First-principles data

With HSE06, we obtain for columbite-type Nb2CdO6 a theoretical energy gap of 5.16 eV.
Calculations on orthorhombic Sn2Ti3O10 (Cmm2, #35) with GW (G0W0@r²SCAN) yield a theoretical energy gap of 3.57 eV.
Calculations on monoclinic AlInO3 (C2/m, #12) with G0W0 with spin-orbit coupling yield a theoretical energy gap of 5.20 eV.
Calculations on orthorhombic PbCa3S4 (Pmmm, #47) with DD-RSH-CAM with spin-orbit coupling yield a theoretical energy gap of 2.40 eV.
With HSE06+D3(BJ), we obtain for monoclinic TiZr2S3H3I3 (Cm, #8) (on the lattice of Zr2TiS3H3Br3) a theoretical energy gap of 1.70 eV.
Calculations on rhombohedral PaLa3Na3S8 (R-3m, #166) with HSE06 yield a theoretical energy gap of 1.68 eV.
With HSE06, we obtain for La4N2S3 (Pnnm) a theoretical energy gap of 1.95 eV.
With evGW0, we obtain for natrotantite (Ta4Na2O11) (on the r2SCAN structure) a theoretical energy gap of 5.62 eV. Experimentally, it has a band gap of 4.1 eV (powder, UV-vis diffuse reflectance).
Calculations on rhombohedral CuBaF6 (R-3m, #166) with r2SCAN yield a theoretical energy gap of 0.00 eV.
Calculations on monoclinic LuRb3F6 (C2/m, #12) with rev-vdW-DF2 yield a theoretical energy gap of 4.95 eV.
With r²SCANh, we obtain for beta-UO3 (P2_1, #4) a theoretical energy gap of 2.75 eV. In experiments on it, the band gap is 2.17 eV (experimental value quoted from Idriss).
Calculations on InGaAs2 (I-42d) with HSE06 yield a theoretical energy gap of 0.74 eV. Experiment gives Ga0.5In0.5As (alloy, F-43m) a band gap of 0.75 eV.
Calculations on rhombohedral PuK3Cl6 (R-3, #148) with r²SCAN+U yield a theoretical energy gap of 1.99 eV.
With HSE06, we obtain for trigonal AlGaIn4As6 (P3m1, #156) a theoretical energy gap of 0.61 eV.
With r2SCAN, we obtain for monoclinic Th3B2C3 (P2/m, #10) a theoretical energy gap of 0.00 eV.
Calculations on tetragonal RhLa2Se (P4/mmm, #123) with PBEsol+DMFT yield a theoretical energy gap of 0.00 eV.
Calculations on K2PaU2S6 (C2/m) with r²SCAN+rVV10 yield a theoretical energy gap of 0.22 eV.
Calculations on monoclinic Rb3HTe2O8 (C2/m, #12) with r2SCAN yield a theoretical energy gap of 3.34 eV.
With HSE06, we obtain for orthorhombic PdK2Te2 (Immm, #71) a theoretical energy gap of 0.90 eV.
Calculations on orthorhombic NiPtIr2 (Pmmm, #47) with HSE06 yield a theoretical energy gap of 0.00 eV.
With HSE06, we obtain for monoclinic C17H15NS (P2_1, #4) a theoretical energy gap of 3.40 eV.
With rSCAN, we obtain for orthorhombic Al2Ti3Hf3 (Pmm2, #25) (1 + 1 superlattice) a theoretical energy gap of 0.00 eV.
With GAM, we obtain for L12 Ru3Nb a theoretical energy gap of 0.00 eV. Experimentally, Ru3Nb (phase not stated) has a band gap of 0 eV (a metal, no gap).
Calculations on the (0 1 0) surface of monoclinic TaGaSrO5 (C2/c, #15) (9.2 Å film) with HSE06 yield a theoretical energy gap of 2.88 eV.